At the r²SCAN+rVV10 level, monoclinic Bi4CsTe6 in C2/m, no. 12 shows a volume of 37.0 Å³/atom. In the lab, it shows a volume of 36.49 Å³/atom (293 K, diffraction).
According to r2SCAN meta-GGA, monoclinic Ag2In2SeTe3 in C2, no. 5 has a bulk modulus of 43 GPa.
According to r2SCAN meta-GGA, rhombohedral GdO2Rb in R-3m, no. 166 has a vibrational free energy (50 K) of 41 meV/atom, a vibrational free energy (100 K) of 38 meV/atom, a vibrational free energy (200 K) of 22 meV/atom, a vibrational free energy (298 K) of -4 meV/atom, a vibrational free energy (600 K) of -124 meV/atom and a vibrational free energy (1000 K) of -341 meV/atom.
According to r²SCAN+rVV10, rhombohedral Ge2MnTe4 in R-3m, no. 166 ((0001)-plane biaxial strain: +0.5%) (remark: doubtful) has an energy relative to the unstrained cell of 0.338 meV/atom.
According to PBEsol+DMFT, monoclinic FeO4P in C2, no. 5 has a largest lasting moment of a d shell in the paramagnet of 4.704 μB and a largest instantaneous moment of a d shell of 4.731 μB.
At the r2SCAN meta-GGA level, ScTaMn4 in R3m shows a largest atomic moment of 2.75 μB, a magnetisation of 0.54 T and a size of the spin polarisation at Fermi level of 56 %.
At the r²SCAN+rVV10 with HSE06 band edges level, Bi on the I site in monoclinic BiI5Sr4 in C2/m, no. 12 (2c site (0, 0, 0.5), most favorable growth conditions for this defect) shows a formation energy with Fermi level at valence band top (charge +2) of 2.17 eV, a formation energy with Fermi level at valence band top (charge +1) of 1.58 eV, a formation energy with Fermi level at valence band top (charge 0) of 1.64 eV, a formation energy with Fermi level at valence band top (charge -1) of 2.25 eV and a formation energy with Fermi level at valence band top (charge -2) of 3.87 eV.
According to r2SCAN meta-GGA, cubic AgMg2Pd in Fm-3m, no. 225 (remark: without LO-TO splitting) has a highest zone-center phonon of 269 cm-1.
According to r²SCAN+U, triclinic CrMg2O6W in P1, no. 1 has a hole mass (at 7° from [10−1]) of 1.4 m_e, a hole mass (at 12° from the normal to the ac plane) of 6.9 m_e and a hole mass (at 9° from [111]) of 45 m_e.
According to HSE06 hybrid DFT, Bi on Al's site in amorphous Al2O3 (remark: this method missed its lab check; a learned potential made the glass; only 3 of 6 sites gave a value) has a standard deviation over sites of the vertical level above valence band (charge 0 to +1) of 0.17 eV.
At the HISS level, orthorhombic B3N6NaPb2Sr2 in Fmmm, no. 69 shows a computed band gap of 1.62 eV.
At the r²SCAN with spin–orbit coupling level, tetragonal As4BeCdSi2 in I-4, no. 82 shows a r2SCAN gap with the coupling of 1.34 eV.
At the r2SCAN meta-GGA level, sulfoapatite Ba10O24P6S shows a formation energy of -3.10 eV/atom.
According to r2SCAN meta-GGA, tetragonal Nb14RuTa in P4/mmm, no. 123 has a nearest neighbours (Nb–Ru) of 2.80 Å, a nearest neighbours (Nb–Nb) of 2.83 Å and a nearest neighbours (Ta–Nb) of 2.86 Å.
According to r²SCAN+rVV10, hexagonal PbSSeZn in P6_3mc, no. 186 (at a pressure of 1 GPa) has a lowest optical phonon at the zone centre (negative if imaginary) of 20.75 cm⁻¹.
At the r²SCAN+rVV10 with HSE06 band edges level, La2O2S(0001) grown on Au2O3(010) shows a valence offset (film less substrate) of 0.318 eV and a conduction offset (film less substrate) of 1.90 eV.
At the r2SCAN meta-GGA level, orthorhombic Co5Ta3 in Cmcm, no. 63 shows a density of 13.06 g/cm³, an energy above competing phases of 47 meV/atom, a cohesive energy of 6.05 eV/atom and a states at Fermi level of 0.52 per eV per atom.
According to r2SCAN meta-GGA, tetragonal HfNbO6Sr2 in P4/mmm, no. 123 (remark: metallic, and in good metals electrons carry most of the heat) has a bulk over shear modulus of 1.89, a longitudinal sound speed of 6.80 km/s, a transverse sound speed of 3.79 km/s, a mean sound speed of 4.22 km/s, a Debye temperature of 526 K and a minimum lattice thermal conductivity of 1.4 W/(m K).
At the r²SCAN+U level, cubic Cl3FeMn7O10 in Fm-3m, no. 225 shows a mean Bader charge (Mn) of 1.75 e, a mean Bader charge (Fe) of 2.01 e, a mean Bader charge (O) of -1.20 e and a mean Bader charge (Cl) of -0.75 e.
At the r2SCAN meta-GGA level, alpha-Si2Th shows an interband ε2 (3 eV) of 14 and an interband ε2 (5 eV) of 11.
At the r2SCAN meta-GGA level, orthorhombic BaCuO5Y2 in Pnma, no. 62 shows a bulk modulus of 132 GPa.
At the r²SCAN+rVV10 level, a SrAg5(10-10)/TiO2(101) [I4_1/amd] stack (remark: this method failed a lab check: work of separation) shows a work of separation of 1.34 J/m².
According to HSE06 hybrid DFT, BaLa2Sc2O7 in P42/mnm has a computed least direct gap of 5.37 eV and a computed band gap with spin-orbit coupling of 5.31 eV.
At the DFT (PBEsol) level, a Mg substitutional on La in triclinic Ba2LaO6Ru in P-1, no. 2 (1/4 substitution) (remark: not the ground state; doubtful: differences from other cells or methods may come from unequal k-meshes, smearings or other settings) shows a largest spin moment on one atom of 1.516 μB.